Ni4Pt4Sr3Ba in Pmm2, No. 25 by MACE-MPA-0 (machine-learned potential) → Hill-averaged shear modulus GH 37.62 GPa, VRH-averaged elastic modulus E 98.80 GPa, highest zone-center phonon frequency of the computed cell 173.7 cm-1, mixing enthalpy with respect to Imma SrPtNi and Imma BaPtNi 9.955 meV per atom, Poisson's ratio (Voigt–Reuss–Hill average) 0.313, longitudinal acoustic velocity (polycrystalline average) 3.679 km s⁻¹
Ta2WMoP4 in P3m1 by PBEsol → wavenumber of the lowest-lying optical phonon at the Brillouin zone centre (negative if imaginary) 98.76 cm-1, phonon-limited basal-plane resistivity at 300 K 30.21 micro-ohm cm, 300 K lattice-scattering resistivity along c 29.02 micro-ohm cm, electron-phonon coupling constant λ 0.447, conduction-electron mean free path at 300 K 5.253 nm
Al4SrS7 in Pmn21, No. 31, calculated at 300 K by r2SCAN → median mean free path Λ of thermal energy carriers 2.7 nm, median group speed of heat-conducting phonon modes 1.7 km s⁻¹, median relaxation time of heat-carrying phonons 1.9 ps
Pd(IO3)2 in Pbca, Nd on Pd's site, in equilibrium with the phases into which the crystal would decompose by r2SCAN+rVV10 with HSE06 band edges (remark: further charges may be stable) → formation energy E_f of the defect with charge +1 for a Fermi level at the top of the valence band 0.32 eV, formation energy E_f of the defect with charge 0 for a Fermi level at the top of the valence band 2.37 eV
Al2SbAs in I-42d, Sb on Al's site by r2SCAN+rVV10 with HSE06 band edges → zero-phonon line for hole capture in charge state 0 0.97 eV, relaxation energy E_rel (hole capture, initial charge 0) 0.17 eV, average vibrational quantum for hole capture by a center of charge 0 24 meV, HR factor S, lower limit (h⁺ capture, charge state 0) 7.3, ΔEb (classical, nonradiative hole capture, q = 0) 0.90 eV, luminescence band maximum for radiative capture of a hole by the defect with charge 0 0.79 eV
Hf2BiPrO7 in Cc, No. 9 by r2SCAN → shear modulus 76 GPa, elastic modulus (E) 187 GPa
AgTmTe2 in P-3m1, No. 164 by r2SCAN+rVV10 → K/G 2.56, longitudinal elastic wave velocity (vl) 3.29 km s⁻¹, transverse sound velocity 1.67 km s⁻¹, mean sound velocity vm 1.87 km s⁻¹, θ_Debye 184 K, minimum phonon thermal conductivity 0.40 W m-1 K-1; vs lab value: AgTmTe2 (P-421m): longitudinal speed of sound 2.81 km/s (polycrystal), transverse speed of sound 1.625 km/s (polycrystal)
Ag4CuMg5 in P4/mmm, No. 123 by r2SCAN → electronic density of states at the Fermi level N(EF) 0.27 per eV per atom
In2TeSe4 in C2/m, No. 12 by TASK → calculated difference between the minimum direct gap and the fundamental gap with the TASK functional 0.36 eV
Ag2HgIrF8 in P2/m by r2SCAN → average net Bader charge per Ag atom 0.86 e, average net Bader charge per Hg atom 1.29 e, average net Bader charge per Ir atom 2.13 e, average net Bader charge per F atom -0.64 e
Rh6RuV in P4/mmm, No. 123 by r2SCAN → volume-normalized absorption cross section of a small nanosphere in water (400–700 nm) 6.0 μm²/μm³, volume-normalized absorption cross section of a small nanosphere in water (700–1350 nm) 1.9 μm²/μm³
RhLa2Ge2 in C2/m, No. 12 by r2SCAN → La 5d partial density of states at the Fermi level per eV per La atom 0.72, La 4f partial density of states at the Fermi level per eV per La atom 0.080, Rh 4d partial density of states at the Fermi level per eV per Rh atom 0.62, Ge 4s partial density of states at the Fermi level per eV per Ge atom 0.020, Ge 4p partial density of states at the Fermi level per eV per Ge atom 0.49